Compound  Space group  System  expt.  Method  Remark  Result
monoclinic Pb5S3Se2  C2/m, no. 12  phosphorus at the sulfur position (site 1 of 2), 1 in 9  -  PBEsol  -  computed E_gap (HOMO-LUMO) 0.000 eV
film of NaF(100) on AgScO2(01-12)  -  -  -  r²SCAN+rVV10  -  interfacial work of separation 0.899 J m⁻²; closest atomic contact across the interface 2.20 angstrom; interface dipole potential step ΔV -1.85 eV
Co90B10 glass (at.%)  -  -  -  r²SCAN  a learned potential made the glass; some cells are partly ordered  cv (harmonic, 100 K) 0.231 J/(g K); cv (harmonic, 150 K) 0.319 J/(g K); cv (harmonic, 200 K) 0.367 J/(g K); cv (harmonic, 250 K) 0.395 J/(g K); cv (harmonic, 300 K) 0.412 J/(g K); cv (harmonic, 400 K) 0.432 J/(g K)
Sr2Pt4Ge3As  P-4m2  -  -  r²SCAN  -  As quadrupolar coupling magnitude 66.3 MHz; highest nuclear quadrupole resonance frequency of arsenic 33.2 MHz
monoclinic Na3Ni2ScO6  C2/m, no. 12  -  -  r²SCAN+U  -  DOS effective mass md* of the conduction band 6.0 mₑ; effective density of states in the conduction band at 300 K 3.7e+20 cm⁻³; separation between the lowest conduction band and the next one of the same spin 0.45 eV; valence-band hole effective mass 7.1 mₑ; hole DOS mass mdh 9.8 mₑ; effective valence band density of states (300 K) 7.7e+20 cm⁻³
Rh7Pt2  P-31m  -  -  r²SCAN  -  shear modulus 146 GPa; E 372 GPa
monoclinic lithium ytterbium tetraphosphate (LiYbP4O12)  C2/c, no. 15  at 300 K  -  r²SCAN  -  lattice thermal conductivity (kL) 2.1 W/(m·K); kL (no isotope scattering) 2.1 W/(m·K); lattice thermal conductivity at a crystallite size of 100 nm 1.7 W/(m·K); lattice thermal diffusivity 1.0 mm²/s; isochoric heat capacity Cv 2.14 MJ/(m³ K); anharmonic linewidth/frequency (heat-capacity-weighted, %) 1.9
tetragonal Hf8Ti2FeSb5  I422, no. 97  -  -  r²SCAN  -  mean Bader basin volume V_Bader of Hf 17.1 Å^3; mean Bader basin volume V_Bader of Ti 13.3 Å^3; mean Bader basin volume V_Bader of Fe 18.4 Å^3; mean Bader basin volume V_Bader of Sb 28.3 Å^3
tetragonal Gd2VO4(AsO4)  I-4m2, no. 119  -  -  r²SCAN  -  conduction-band effective mass 2.40 mₑ
monoclinic Cs5RbIn2Bi2As2  C2/m, no. 12  -  -  HSE06  -  computed energy gap 0.92 eV
defect chalcopyrite cadmium gallium telluride  I-4, no. 82  -  -  a fit to the RPA's screening (on r²SCAN's bands)  -  inverse screening length μ 1.15 Å⁻¹
orthorhombic MoCoRh2  Cmcm, no. 63  -  -  r²SCAN  -  stiffness coefficient c44 104 GPa; stiffness coefficient c55 105 GPa; stiffness coefficient c66 107 GPa
orthorhombic K2P3  Fmmm, no. 69  electron carriers  -  r²SCAN with spin–orbit coupling  The undoped crystal's own electrons and holes change the coefficient by 10 μV/K or more up to 10¹⁸ per cm³ at 900 K, and the second set's often at heavier doping and lower temperature too. Those values hang on the gap, and on giving electrons and holes the same relaxation time. r2SCAN usually makes a gap too narrow. HSE06 gives these bands a gap of 1.28 eV  300 K Seebeck coefficient when doped to 1e+18 carriers per cubic centimeter -460 uV/K; 300 K Seebeck coefficient when doped to 1e+19 carriers per cubic centimeter -267 uV/K; 300 K Seebeck coefficient when doped to 1e+20 carriers per cubic centimeter -106 uV/K; 300 K Seebeck coefficient when doped to 1e+21 carriers per cubic centimeter -52 uV/K
rhombohedral chromium diboride (CrB2)  R-3m, no. 166  -  CrB2 (P6/mmm): bulk modulus 228 GPa  r²SCAN  -  incompressibility 283 GPa
tetragonal yttrium disulfide (YS2)  P42/mnm, no. 136  -  -  BLYP  -  enthalpy of formation -1.49 eV atom⁻¹
AgCd2GaS4  I-42m  interstitial H, in the growth that favours it most  -  r²SCAN with HSE06 band edges  -  formation energy (charge +1, Fermi level at VBM) 0.10 eV; formation energy (charge -1, Fermi level at VBM) 3.95 eV
orthorhombic FeScGeSe5  Cmce, no. 64  -  -  r²SCAN+rVV10  -  computed minimum direct band gap 0.53 eV
YHfNi  P4/nmm  -  -  r²SCAN  -  number of 4d electrons per yttrium atom in filled states 2.1; mean energy of the filled yttrium 4d states measured from the Fermi level -1.36 eV; number of 5d electrons per hafnium atom in filled states 3.2; mean energy of the filled hafnium 5d states measured from the Fermi level -1.90 eV; number of 3d electrons per nickel atom in filled states 8.8; mean energy of the filled nickel 3d states measured from the Fermi level -2.29 eV
rhombohedral Co2Al5  R-3m, no. 166  spins alternating (11-20) planes  -  r²SCAN  -  computed energy gap 0.00 eV
tetragonal BaSr2Ti2O7  I4/mmm, no. 139  -  -  r²SCAN  -  net magnetization 0.00 μ_B/atom
monoclinic cadmium orthophosphate (Cd3(PO4)2)  P21/c, no. 14  -  -  r²SCAN with spin–orbit coupling  -  valence-band spin-splitting energy 0.00 meV; spin-splitting coefficient αVB 0.00 eV Å; conduction-electron spin splitting 0.00 meV; SOC-induced spin-splitting parameter α (conduction band) 0.00 eV Å
trigonal SrCrAsO6  P312, no. 149  -  -  r²SCAN+U  -  shortest As–O distance 1.83 angstrom; shortest Cr–O distance 1.86 angstrom; shortest Sr–O distance 2.54 angstrom
tetragonal VNi9Ge2  P4/mmm, no. 123  -  -  r²SCAN  -  volume-normalised absorption cross-section of a small spherical particle in water over 400–700 nm 13 μm²/μm³; volume-normalised absorption cross-section of a small spherical particle in water over 700–1350 nm 2.4 μm²/μm³
LiMnTe2  P3m1  -  -  r²SCAN  the magnetic order is undecided  largest site-resolved magnetic moment 4.20 μ_B; magnetization 0.39 T; absolute spin polarisation at the Fermi level 48 %; energy of the lowest non-ferromagnetic order relative to the ferromagnetic state 1 meV per magnetic atom